{"formula": "La3TeS2", "sg": "P-3m1", "xc": "r²SCAN+rVV10", "mean Bader charge (La) [e]": 1.53, "mean Bader charge (Te) [e]": -1.39, "mean Bader charge (S) [e]": -1.60}
{"formula": "cesium dichloroiodide (CsICl2)", "sg": "R-3m, No. 166", "xc": "r²SCAN+rVV10", "field gradient Vzz (Cs) [×10²¹ V/m²]": 3.34, "field gradient's asymmetry (Cs)": 0.00, "quadrupole coupling size (Cs) [MHz]": 0.277, "highest NQR line (Cs) [MHz]": 0.059, "field gradient Vzz (I) [×10²¹ V/m²]": 176, "field gradient's asymmetry (I)": 0.00}
{"formula": "Cr2PdAu8", "sg": "Immm, No. 71", "xc": "r2SCAN", "formation energy [eV per atom]": -0.02}
{"formula": "CaMg3Ni8", "sg": "R3m, No. 160", "xc": "r2SCAN", "elastic constant (C11) [GPa]": 215, "elastic constant (C12) [GPa]": 86.2, "elastic constant (C13) [GPa]": 77.8, "elastic constant (C33) [GPa]": 214, "elastic constant (C44) [GPa]": 57.4, "elastic constant (C14) [GPa]": -11.6}
{"formula": "K4Pu3TiSe8", "sg": "R-3m, No. 166", "xc": "r²SCAN+rVV10", "volume [Å³ per atom]": 28.6}
{"formula": "cubic CuBr(110)/hexagonal MoSe2(0001)", "xc": "r²SCAN+rVV10 with HSE06 band edges", "valence offset (film less substrate) [eV]": 0.07, "conduction offset (film less substrate) [eV]": 0.86}
{"formula": "As29Sb10In9Se52 glass", "xc": "r²SCAN+rVV10", "remark": "a learned potential made the glass", "density [g/cm³]": 4.91}
{"formula": "CaCoNiSi2", "sg": "P42/mmc, No. 131", "xc": "HSE06", "remark": "doubtful: it includes the strain energy of another functional's geometry", "energy relative to the I-4m2 order [meV/atom]": -1.250}
{"formula": "LiZnSb", "sg": "F-43m", "case": "holes", "xc": "r²SCAN + SOC", "remark": "The undoped crystal's own electrons and holes change the coefficient by 10 μV/K or more up to 10¹⁸ per cm³ at 900 K, and the second set's often at heavier doping and lower temperature too. Those values hang on the gap, and on giving electrons and holes the same relaxation time. r2SCAN usually makes a gap too narrow. HSE06 gives these bands a gap of 1.17 eV", "highest power factor over relaxation time (300 K) [×10¹⁰ W/(m K² s)]": 4.5, "highest power factor over relaxation time (600 K) [×10¹⁰ W/(m K² s)]": 16, "highest power factor over relaxation time (900 K) [×10¹⁰ W/(m K² s)]": 35}
{"formula": "layered perovskite Sr2RuO4", "sg": "I4/mmm", "case": "(001) surface, 19.0 Å film", "xc": "r2SCAN", "mean distance to the nearest neighbour [Å]": 2.135, "distance between the film's outermost nuclei [Å]": 16.93, "shortest distance between two atoms [Å]": 1.926}
{"formula": "Bi2MgO6", "sg": "P42/mnm", "lab value": "band gap 1.8 eV (powder, optical band gap)", "xc": "HSE06", "calculated band gap [eV]": 1.04}
{"formula": "BaSr2O3", "sg": "Immm, No. 71", "case": "Vac_O, 2d site at (0.5, 0, 0.5)", "xc": "r²SCAN with HSE06 band edges", "remark": "further charges may be stable", "unpaired electrons (charge +2)": 0.00, "unpaired electrons (charge +1)": 1}
{"formula": "FeNi6Zn", "sg": "P4/mmm", "xc": "PBEsol", "phonon-limited resistivity at 300 K along the best direction [μΩ cm]": 3.31, "mean spin polarisation of a current that phonons alone scatter [%]": 82, "size of the mean spin polarisation of a current that phonons alone scatter [%]": 82, "largest spin polarisation along any direction of a current that phonons alone scatter [%]": 84}
{"formula": "Mg3Al7Si4O22", "sg": "Amm2", "xc": "r²SCAN shifted to the HSE06 gap", "refractive index at long wavelengths": 1.61, "electronic permittivity": 2.58, "refractive index at 589 nm": 1.62, "birefringence at long wavelengths": 0.011, "birefringence at 589 nm": 0.012, "Abbe number": 81}
{"formula": "Pd9Au2Bi4", "sg": "P-3m1, No. 164", "xc": "r2SCAN", "volume [Å³ per atom]": 18.4}
{"formula": "Fe2Co", "sg": "I4/mmm, No. 139", "case": "(103) surface plane", "xc": "r2SCAN", "surface energy [J/m²]": 2.68}
{"formula": "La3Cu3Ga", "sg": "Cmcm, No. 63", "xc": "r2SCAN", "interband ε2 (3 eV)": 7.5, "interband ε2 (5 eV)": 7.3}
{"formula": "CsLaS2", "sg": "R-3m, No. 166", "case": "at 300 kelvin", "xc": "r²SCAN+rVV10", "frequency below which heat is carried (50%) [cm-1]": 50, "frequency below which heat is carried (90%) [cm-1]": 111}
{"formula": "zirconium pyrophosphate (ZrP2O7)", "sg": "Pnnm, No. 58", "lab value": "ZrP2O7 (Pbca): volume 14.01 Å³/atom (diffraction)", "xc": "HSE06", "volume [Å³ per atom]": 15.6}
{"formula": "fcc Pt(111) on orthorhombic Ag3PS4(010)", "xc": "r²SCAN+rVV10 with HSE06 band edges", "remark": "this method failed a lab check: a barrier's change between two metals on one substrate", "electron barrier [eV]": 1.32, "hole barrier [eV]": 0.973}
{"formula": "CuS2O5", "sg": "C2/c, No. 15", "xc": "r²SCAN+rVV10", "Neel temperature [K]": 31, "mean field temperature [K]": 178, "Curie Weiss temperature [K]": -191, "magnon bandwidth [meV]": 89, "fastest magnon speed [km/s]": 54, "slowest magnon speed [km/s]": 6.1}
{"formula": "zinc-blende ZnTe(100)/orthorhombic La4O4Se3(100)", "xc": "r²SCAN+rVV10 with HSE06 band edges", "valence offset (film less substrate) [eV]": 1.17, "conduction offset (film less substrate) [eV]": 0.97}
{"formula": "PbCu2O3", "sg": "Pmmn, No. 59", "xc": "PBEsol", "calculated band gap [eV]": 0.00}
{"formula": "BeCu2I4", "sg": "I-42m, No. 121", "xc": "MACE-MPA-0+D3(BJ) (machine-learned potential)", "shear modulus (Hill average) [GPa]": 13.10, "Young's modulus (Hill average) [GPa]": 33.82, "elastic constant C11 [GPa]": 39.35, "elastic constant C12 [GPa]": 18.24, "elastic constant C13 [GPa]": 22.83, "elastic constant C33 [GPa]": 35.68}
{"formula": "Sc6As5S", "sg": "C2/m, No. 12", "xc": "r2SCAN", "resistivity times mean free path along worst axis [×10⁻¹⁶ Ω m²]": 31.9}
{"formula": "MgGa8", "sg": "I4/mmm, No. 139", "xc": "r2SCAN", "states at the Fermi level per eV per atom of its element (Ga 4s)": 0.12, "states at the Fermi level per eV per atom of its element (Ga 4p)": 0.25}
{"formula": "zinc cyanamide (ZnCN2)", "sg": "R-3m, No. 166", "case": "-2% [1-100] uniaxial strain", "xc": "r²SCAN+rVV10", "lattice constant a [Å]": 3.180, "lattice constant c [Å]": 14.06, "density [g/cm³]": 4.206, "mean distance to the nearest neighbour [Å]": 1.455, "shortest distance from N to its first shell of neighbours [Å]": 1.228, "longest distance from N to its first shell of neighbours [Å]": 1.228}
{"formula": "DyCoSn", "sg": "Pnma", "case": "(100) surface, ending in Dy over Co", "xc": "r2SCAN", "tensile surface stress averaged over directions [N/m]": 1.0}
{"formula": "Au2Sb", "sg": "Cmcm, No. 63", "xc": "r2SCAN", "permittivity at 633 nm (ε1)": -27, "permittivity at 633 nm (ε2)": 22}
{"formula": "TlCuBr2F", "sg": "P4/mmm", "xc": "HSE06", "calculated band gap [eV]": 0.00}
{"formula": "In3Ga2P4Sb", "sg": "Cm, No. 8", "xc": "r²SCAN+SOC", "remark": "doubtful: it includes the strain energy of another functional's geometry", "formation energy [eV per atom]": -0.36}
{"formula": "KCuZrS3", "sg": "Cmcm, No. 63", "case": "vanadium-on-Zr substitution, growth conditions giving the lowest defect formation energy", "xc": "r²SCAN with HSE06 band edges", "formation energy with Fermi level in mid gap [eV]": 0.61}